{"formula": "In2NAs", "sg": "P-4m2", "xc": "AM05", "mean density of states in a window of roughly ±0.2 eV centred on EF [states/eV per atom]": 0.175, "mean carrier speed at the Fermi energy [10⁵ m/s]": 2.734}
{"formula": "Re", "sg": "P6₃/mmc, hexagonal", "xc": "HSEsol", "mean density of states in a window of roughly ±0.2 eV centred on EF [states/eV per atom]": 0.529, "mean carrier speed at the Fermi energy [10⁵ m/s]": 6.985}
{"formula": "Y₈Fe", "sg": "P6̄2m, hexagonal", "xc": "HSE", "mean density of states in a window of roughly ±0.2 eV centred on EF [states/eV per atom]": 0.559, "spin polarization P close to the Fermi level [%]": 41.49, "highest spin magnetic moment among all atomic sites [Bohr magnetons]": 2.600}
{"formula": "Mg₆Pd₂Ga", "sg": "P3̄m1, trigonal", "xc": "r²SCAN", "mean density of states in a window of roughly ±0.2 eV centred on EF [states/eV per atom]": 0.272}
{"formula": "YZrNb₂Ge₂", "sg": "P4mm, tetragonal", "xc": "HSE", "mean density of states in a window of roughly ±0.2 eV centred on EF [states/eV per atom]": 0.542}
{"formula": "BaCa", "sg": "P6₃/mmc, hexagonal", "case": "same cell size and shape as BaSr", "xc": "HSE", "mean density of states in a window of roughly ±0.2 eV centred on EF [states/eV per atom]": 1.333, "mean carrier speed at the Fermi energy [10⁵ m/s]": 2.887}
{"formula": "Mg₂ScSn₃ (0 1 0) surface", "sg": "Cmmm, orthorhombic", "case": "d_slab = 14.3 Å", "xc": "BEEF-vdW", "mean density of states in a window of roughly ±0.2 eV centred on EF [states/eV per atom]": 0.505}
{"formula": "TiIrAgGa", "sg": "F4̄3m, cubic", "case": "same cell size and shape as TiIrCuGa", "xc": "r²SCAN", "mean density of states in a window of roughly ±0.2 eV centred on EF [states/eV per atom]": 0.763, "mean carrier speed at the Fermi energy [10⁵ m/s]": 3.127, "orientationally averaged unscreened plasma frequency [eV]": 4.070, "orientationally averaged ρλ figure of merit [10⁻¹⁶ Ω m²]": 10.51}
{"formula": "Co2Ni7", "sg": "P-31m", "case": "(11-20) surface, 4.2 Å film", "xc": "GGA-PBEsol", "mean density of states in a window of roughly ±0.2 eV centred on EF [states/eV per atom]": 1.593, "spin polarization P close to the Fermi level [%]": -76.45, "highest spin magnetic moment among all atomic sites [Bohr magnetons]": 1.870}
{"formula": "FeCoAl", "sg": "I4mm, tetragonal", "xc": "BEEF-vdW", "mean density of states in a window of roughly ±0.2 eV centred on EF [states/eV per atom]": 0.660, "mean carrier speed at the Fermi energy [10⁵ m/s]": 3.480, "spin polarization P close to the Fermi level [%]": -35.14, "highest spin magnetic moment among all atomic sites [Bohr magnetons]": 2.300}
{"formula": "NpSb", "sg": "Fm-3m", "lab value": "ordered moment = 2.5 μB (polycrystal, for Np)", "xc": "r²SCAN", "mean density of states in a window of roughly ±0.2 eV centred on EF [states/eV per atom]": 2.190, "mean carrier speed at the Fermi energy [10⁵ m/s]": 0.824, "spin polarization P close to the Fermi level [%]": 95.12, "highest spin magnetic moment among all atomic sites [Bohr magnetons]": 3.852}
{"formula": "Pd₅AgTe", "sg": "P4/mmm, tetragonal", "xc": "r2SCAN+rVV10", "mean density of states in a window of roughly ±0.2 eV centred on EF [states/eV per atom]": 0.442}
{"formula": "Ti₃GaN", "sg": "Cmcm, orthorhombic", "xc": "HSE", "mean density of states in a window of roughly ±0.2 eV centred on EF [states/eV per atom]": 0.410}
{"formula": "BaLaNi2P2", "sg": "P-3m1", "xc": "DFT-LDA", "mean density of states in a window of roughly ±0.2 eV centred on EF [states/eV per atom]": 0.416}
{"formula": "Zr₄C₃P (112̄0) surface", "sg": "R3̄m, rhombohedral", "case": "d_slab = 6.7 Å", "xc": "GGA-PBEsol", "mean density of states in a window of roughly ±0.2 eV centred on EF [states/eV per atom]": 0.386}
{"formula": "RhAl₅", "sg": "P6̄2m, hexagonal", "xc": "LDA (VWN)", "mean density of states in a window of roughly ±0.2 eV centred on EF [states/eV per atom]": 0.549}
{"formula": "AuPd₃", "sg": "Cmmm, orthorhombic", "case": "under an applied pressure of 3 GPa", "xc": "MS2", "mean density of states in a window of roughly ±0.2 eV centred on EF [states/eV per atom]": 1.423, "mean carrier speed at the Fermi energy [10⁵ m/s]": 2.823}
{"formula": "BaNiPb₂", "sg": "Cmcm, orthorhombic", "xc": "r2SCAN+SOC", "mean density of states in a window of roughly ±0.2 eV centred on EF [states/eV per atom]": 0.636}
{"formula": "PdNb₂Te₆", "sg": "C2/m, monoclinic", "xc": "rVV10", "mean density of states in a window of roughly ±0.2 eV centred on EF [states/eV per atom]": 0.306}
{"formula": "ZrPd₂In", "sg": "Fm3̄m, cubic", "xc": "r²SCAN", "mean density of states in a window of roughly ±0.2 eV centred on EF [states/eV per atom]": 0.637, "mean carrier speed at the Fermi energy [10⁵ m/s]": 4.358}
{"formula": "Ti₃TeSe₅", "sg": "P31m, trigonal", "xc": "vdW-DF3-opt1", "mean density of states in a window of roughly ±0.2 eV centred on EF [states/eV per atom]": 0.363}
{"formula": "VRuIr₆", "sg": "P4/mmm, tetragonal", "xc": "HSE", "mean density of states in a window of roughly ±0.2 eV centred on EF [states/eV per atom]": 0.631}
{"formula": "MgLaZnIn₂ (1 0 0) surface", "sg": "I4̄m2, tetragonal", "case": "d_slab = 9.0 Å", "xc": "HISS", "mean density of states in a window of roughly ±0.2 eV centred on EF [states/eV per atom]": 0.520}
{"formula": "Ti₃TaIn₂", "sg": "P3̄m1, trigonal", "xc": "r²SCAN", "mean density of states in a window of roughly ±0.2 eV centred on EF [states/eV per atom]": 0.707, "orientationally averaged unscreened plasma frequency [eV]": 2.727, "intraband plasma frequency ωp (E ∥ ab) [eV]": 2.847, "ωp ∥ c [eV]": 2.469, "orientationally averaged ρλ figure of merit [10⁻¹⁶ Ω m²]": 18.72, "ρ0λ within the basal plane [10⁻¹⁶ Ω m²]": 17.14}